Computed values

[r2SCAN] Bi12NbO20 [I23, no. 197]: isochoric heat capacity (50 K) = 228 J/(mol K), isochoric heat capacity (100 K) = 406 J/(mol K), isochoric heat capacity (200 K) = 607 J/(mol K), isochoric heat capacity (298 K) = 700 J/(mol K), isochoric heat capacity (600 K) = 785 J/(mol K), isochoric heat capacity (1000 K) = 808 J/(mol K)
[r2SCAN] Sc5MgGa3 [P63/mcm, no. 193]: energy above hull = 7 meV/atom, cohesive energy = 3.91 eV/atom, states at Fermi level = 0.54 per eV per atom, unenhanced Sommerfeld coefficient = 11.34 mJ/(mol K²), density = 4.22 g/cm³
[r2SCAN+DMFT at 600 K with a fixed double counting] HfNbInC [P63mc, no. 186], double counting: fixed, bands: r2scan, kelvin: 600: magnetic ions' share of the states at the poorer edge of the gap by DMFT, taken as 0 if there is no gap or a wide band sets it = 0.00 %, electronic heat capacity coefficient by DMFT = 2.708 mJ/(mol K²)
[r2SCAN] Sc2TaRu3 [Cmmm, no. 65]: energy above hull = 6 meV/atom, cohesive energy = 6.50 eV/atom, states at Fermi level = 0.28 per eV per atom, unenhanced Sommerfeld coefficient = 3.90 mJ/(mol K²), density = 9.89 g/cm³, formation energy with spin-orbit coupling = -0.682 eV/atom
[r2SCAN+DMFT at 600 K with a fixed double counting] Zr2Cr3Ni [Cmcm, no. 63], double counting: fixed, bands: r2scan, kelvin: 600: magnetic ions' share of the states at the poorer edge of the gap by DMFT, taken as 0 if there is no gap or a wide band sets it = 0.00 %, electronic heat capacity coefficient by DMFT = 21.6 mJ/(mol K²)
[PBEsol+DMFT] ScNiP [Pnma, no. 62]: electronic heat capacity coefficient γ = 0.462 mJ/(mol K²)
[r2SCAN] WCo5Ga4 [P4/mmm, no. 123]: energy above hull = 24 meV/atom, cohesive energy = 4.42 eV/atom, states at Fermi level = 0.27 per eV per atom, unenhanced Sommerfeld coefficient = 6.3 mJ/(mol K²), density = 10.46 g/cm³, formation energy with spin-orbit coupling = -0.125 eV/atom
[r2SCAN] MnCo2Al3 [P4/mmm, no. 123]: isochoric heat capacity (50 K) = 11.4 J/(mol K), isochoric heat capacity (100 K) = 54.6 J/(mol K), isochoric heat capacity (200 K) = 109.8 J/(mol K), isochoric heat capacity (298 K) = 129.0 J/(mol K), isochoric heat capacity (600 K) = 144.0 J/(mol K), isochoric heat capacity (1000 K) = 147.6 J/(mol K)
[r2SCAN] La5CO4 [Immm]: energy above hull = 25 meV/atom, cohesive energy = 6.38 eV/atom, states at Fermi level = 0.34 per eV per atom, unenhanced Sommerfeld coefficient = 8.1 mJ/(mol K²), density = 7.16 g/cm³
[PBEsol] rock salt YP: mean linear thermal expansion coefficient at 300 K = 8.896 10⁻⁶/K, mean Grüneisen parameter at 300 K = 1.425, heat capacity at constant pressure at 300 K = 45.92 J/(mol K), entropy at 298.15 K = 54.68 J/(mol K)
[r2SCAN] Ca2Ni4Ge3As [P4mm, no. 99]: energy above hull = 13 meV/atom, cohesive energy = 4.34 eV/atom, states at Fermi level = 0.59 per eV per atom, unenhanced Sommerfeld coefficient = 13.8 mJ/(mol K²), density = 6.18 g/cm³
[r2SCAN] Re3P4 [C2/m]: energy above hull = 0.0 meV/atom, cohesive energy = 5.60 eV/atom, states at Fermi level = 0.36 per eV per atom, unenhanced Sommerfeld coefficient = 5.95 mJ/(mol K²), density = 11.11 g/cm³, formation energy with spin-orbit coupling = -0.402 eV/atom
[LDA] AlB2-type NbB2: entropy at 298.15 K = 38.34 J/(mol K); vs measured: standard entropy 38.1 J/(mol K) (298.15 K, low-temperature heat capacity)
[r2SCAN+rVV10] Sn5Po6 [C2/m, no. 12]: energy above hull = 23 meV/atom, cohesive energy = 3.02 eV/atom, states at Fermi level = 0.60 per eV per atom, unenhanced Sommerfeld coefficient = 15.4 mJ/(mol K²), density = 8.15 g/cm³, formation energy with spin-orbit coupling = -0.063 eV/atom
[PET-OMat, harmonic, at constant volume, on a structure that the potential relaxed and DFT didn't] Sr6Ge [P21/m, no. 11]: harmonic heat capacity at 298 K by a learned potential = 172.2 J/(mol K)
[r2SCAN] LaMn9Si4 [I4/mcm, no. 140]: energy above hull = 39 meV/atom, cohesive energy = 4.04 eV/atom, states at Fermi level = 0.66 per eV per atom, unenhanced Sommerfeld coefficient = 22.0 mJ/(mol K²), density = 6.11 g/cm³